Calculated properties

| Compound | Symmetry | Case | Method | Remark | Volume [Å^3/atom] | observed |
|---|---|---|---|---|---|---|
| Li4 O4 Ru1 | I4/m, No. 87 | - | SevenNet-l3i5 (machine-learned potential) | - | 11 | - |
| α-manganese(II,III) oxide | - | - | r2SCAN+D4 | - | 11 | volume 11.22 Å³/atom (diffraction) |
| MgCd3S3Se | P3m1 | at 1 GPa | SCAN | - | 25 | - |
| Al3 Cu1 Se1 | R-3m, No. 166 | - | PBEsol | - | 19 | - |
| Mn1 Si1 Sn5 V2 | C2, No. 5 | under biaxial strain of +1.2% in the (001) plane | PBEsol | doubtful | 18 | - |
| Ga2 In1 Mg6 | Immm, No. 71 | - | r2SCAN | - | 21 | - |
| Mg6PdAg3 | P21/m | - | r2SCAN | - | 18 | - |
| K3Ce2TiS6 | C2/m | - | r2SCAN+rVV10 | - | 26 | - |